First-principles data

When hexagonal Au2InSn3 (P-6m2) is calculated with DFT-HSE06 (remark: doubtful: it relaxed to a cell whose proportions differ from the given one's by over 8%), the average DOS within approximately ±0.2 eV of the Fermi level is 0.409 states/eV per atom. We ran Boltzmann equation in PBEsol on orthorhombic ORhZr3 (Cmcm) (temperature: 300) (remark: without scattering by electrons; metallic, and in good metals electrons carry most of the heat; the lattice part leaves out scattering by electrons, so may be too high) and found that its average phonon thermal conductivity at 300 K from Boltzmann transport with the PBEsol functional is 5.13 W/m-K, its smallest eigenvalue of κ_lat (PBEsol, phonon BTE, T = 300 K) is 4.21 W/m-K and its max/min anisotropy ratio of κ_lat at 300 K from Boltzmann transport calculations using the PBEsol functional is 1.39. We ran DFT-PBEsol on cubic O8SnZr3(110) surface (P-43m) and found that its surface energy is 1.87 J/m2. When tetragonal MoRh6Zn (P4/mmm) is calculated with DFT-r2SCAN, the enthalpy of formation is -0.23 eV atom⁻¹. When Bi5O7(NO3) (P21/c) is calculated with DFT-r2SCAN, the bulk-to-shear modulus ratio is 1.69, the longitudinal acoustic velocity is 2.88 km/s, the speed of sound (transverse waves) is 1.66 km/s, the mean sound velocity vm is 1.84 km/s, the ΘD is 215 K and the minimum lattice thermal conductivity κ_min is 0.53 W/m-K. We ran r2SCAN+rVV10 on amorphous Al61Si26Ta13 oxide (remark: a learned potential made the glass) and found that its k_min(300 K) in the Cahill-Pohl model is 1.2 W/m-K, its Cahill–Pohl κ_min(T → ∞) is 1.4 W/m-K, its longitudinal wave velocity is 6.32 km/s and its S-wave velocity is 3.59 km/s. When a vacant nitrogen site (Va_N) in rhombohedral FNTh (R-3m) (under the most favorable growth conditions for the defect) is calculated with r2SCAN with HSE06 band edges, the formation energy ΔEf with the Fermi level at the center of the bandgap is -0.04 eV. We ran DFT-HSE06 on hexagonal FLi (P6_3/mmc) and found that its calculated Eg^dir is 11.53 eV. When FLi (Fm-3m) is measured, the band gap is 14.2 eV. When a manganese atom occupying a bismuth lattice site (Mn_Bi) in orthorhombic Ba2Bi2O7 (Imma) (Wyckoff 4b, (x, y, z) = (0, 0, 0.5)) is calculated with r2SCAN with HSE06 band edges (remark: further charges may be stable), the zero-phonon line energy E_ZPL for capture of an electron by the defect with charge +2 is 0.87 eV, the Franck–Condon relaxation energy on electron trapping by the +2 charge state is 0.47 eV, the average phonon energy ⟨ħω⟩ for electron trapping at a defect of charge +2 is 49 meV, the lower limit on the Huang–Rhys factor for electron capture by a center of charge +2 is 9.5 and the classical barrier for electron capture by multiphonon emission at a center of charge +2 is 0.09 eV. When rhombohedral Ag3In3S8Sn (R-3m) is calculated with DFT-r2SCAN, the number of 4d electrons per silver atom in filled states is 9.8, the centre of gravity of the occupied Ag 4d states with respect to the top of the valence band is -3.09 eV, the number of 5s electrons per indium atom in filled states is 0.9, the centre of gravity of the occupied In 5s states with respect to the top of the valence band is -6.15 eV, the number of 5p electrons per indium atom in filled states is 1.5 and the number of 5s electrons per tin atom in filled states is 1.2. We ran PBEsol + spin-orbit coupling on Ta2N (P-31m) and found that its plasma energy ħω_p is 3.9 eV, its ⟨v_F²⟩^(1/2) is 0.48 ×10⁶ m/s, its spin-summed Fermi-level DOS is 0.33 per eV per atom, its λe-ph is 0.39, its λtr is 0.40 and its phonon energy at which the cumulative transport electron-phonon coupling reaches half its total is 16 meV. We ran DFT-HSE06 on α-Bi2Mg3(01-11) surface (terminated by Bi over Mg, from the bulk band edges) and found that its surface electron affinity is 4.42 eV. When a magnesium interstitial (Mg_i) in sodalite-type Mg4N12P6S is calculated with r2SCAN with HSE06 band edges (remark: further charges may be stable), the unpaired electron count at charge +2 is 0.00, the unpaired electron count at charge +1 is 1 and the unpaired electron count at charge 0 is 0.00. When rhombohedral La3Pd8Sr (R3m) is calculated with DFT-r2SCAN, the atomic volume is 20.0 Å³ per atom. When monoclinic Co3MgMnO8 (C2) is calculated with r2SCAN+U, the bulk-to-shear modulus ratio is 1.73, the longitudinal acoustic velocity is 6.54 km/s, the speed of sound (transverse waves) is 3.74 km/s, the mean sound velocity vm is 4.15 km/s, the ΘD is 570 K and the minimum lattice thermal conductivity κ_min is 1.7 W/m-K. We ran r2SCAN+rVV10 with HSE06 band edges on R-3m RbLaS2(10-14) on F-43m TiCoSb(110) and found that its valence band offset of RbLaS2 with respect to TiCoSb is -2.19 eV and its conduction band offset of RbLaS2 with respect to TiCoSb is -0.166 eV. When iron-germanium-boron glass (71 at.% Fe, 6 at.% Ge and 23 at.% B) is calculated with DFT-r2SCAN (remark: a learned potential made the glass), the vibrational specific heat (harmonic, T = 500 K) is 0.501 J/(g K) and the vibrational specific heat (harmonic, T = 600 K) is 0.511 J/(g K). When cubic InSiV6 (Pm-3) is calculated with r2SCAN + spin-orbit coupling, the orbital magnetic moment of vanadium with spins along the b axis is -0.010 μB and the orbital magnetic moment of vanadium with spins along c is -0.009 μB. When trigonal Ca2F2Se (P-3m1) is calculated with DFT (LDA) (remark: without LO-TO splitting), the ω_max(Γ) is 322 cm⁻¹. We ran PBEsol on HSE06 bands + spin-orbit coupling on trigonal Al3AsP2 (P3m1) (+2.25% equibiaxial strain in (0001)) and found that its one-third of the trace of the electron mobility tensor at 300 K is 425.6 cm²/(V s), its average electron mobility μe parallel to the strain plane at 300 K is 472.6 cm²/(V s), its cross-plane electron mobility (normal to the strained plane, 300 K) is 331.4 cm²/(V s), its 300 K hole mobility μp, avg. over crystal directions is 182.2 cm²/(V s), its ⟨μh⟩ in the strained plane (300 K) is 109.5 cm²/(V s) and its hole mobility perpendicular to the strained plane at 300 K is 327.5 cm²/(V s). We ran DFT-r2SCAN on tetragonal InScZr2 (I4/mmm) and found that its atomic volume is 22.5 Å³ per atom. When orthorhombic Co6FeTi5 (Immm) is calculated with DFT-r2SCAN, the logarithmic volume derivative of the magnetic moment is 1.27 and the B is 167 GPa. When NiCrCl6 (P-31m) is calculated with r2SCAN+U+rVV10, the modulus of the chromium nuclear quadrupole coupling e²Qq/h is 5.07 MHz, the highest-frequency Cr NQR line is 2.53 MHz, the main component Vzz of the EFG tensor at Cl is -15.8 ×10²¹ V/m², the asymmetry parameter of the electric field gradient at Cl is 0.37, the modulus of the chlorine nuclear quadrupole coupling e²Qq/h is 31.2 MHz and the highest-frequency Cl NQR line is 16.0 MHz. When rhombohedral AtKO6Sr2 (R-3) is calculated with DFT-r2SCAN, the avg. Bader charge (K) is 0.84 e, the avg. Bader charge (Sr) is 1.65 e, the avg. Bader charge (At) is 3.31 e and the avg. Bader charge (O) is -1.24 e. When cubic AuNiSb (F-43m) is calculated with DFT-PBEsol, the lowest optical phonon frequency at Γ (imaginary shown as negative) is 118.3 cm⁻¹, the total EPC strength λ is 0.454 and the average distance an electron travels between collisions at 300 K is 7.727 nm. We ran PET-OMAD-S (machine-learned potential) on MgCd2Al (Cmcm) and found that its enthalpy of formation is 0.00 eV atom⁻¹. We ran DFT-r2SCAN on hexagonal Sb3ZnZr5 (P6_3/mcm) and found that its mean coefficient of linear thermal expansion at 1000 K is 9.8 ppm/°C and its mean coefficient of linear thermal expansion at 1300 K is 9.9 ppm/°C. We ran DFT-HSE06 on a calcium–lithium defect pair (Ca_Ga–Li_i) in wurtzite GaN and found that its complex binding energy (energy cost of separating the pair) for EF at the VBM is 0.28 eV, its complex binding energy (energy cost of separating the pair) for EF at midgap is 0.52 eV, its complex binding energy (energy cost of separating the pair) for EF at the CBM is 0.52 eV and its complex binding energy (energy cost of separating the pair) for neutral pair from neutral constituents is 3.23 eV. When tetragonal CuOPY (P4/nmm) is calculated with DFT-r2SCAN, the enthalpy of formation is -1.94 eV atom⁻¹. We ran DFT-HSE06 on a sulfur–lithium defect pair (S_O–Li_i) in alpha-quartz O2Si (P3_221) (remark: S_O–Li_i(+1) is lower with its parts further apart; the host may rearrange around S_O–Li_i(0)) and found that its metastable (+1/0) defect level above the top of the valence band is 6.86 eV and its metastable (+1/0) defect level below the bottom of the conduction band is 0.92 eV. When rhombohedral Li3Se8Sm3Zr (R-3m) is calculated with r2SCAN+rVV10, the energy separation between the two highest valence bands is 0.08 eV. When orthorhombic Na3NpO4 (Fmmm) is calculated with DFT-r2SCAN, the enthalpy of formation is -2.54 eV atom⁻¹.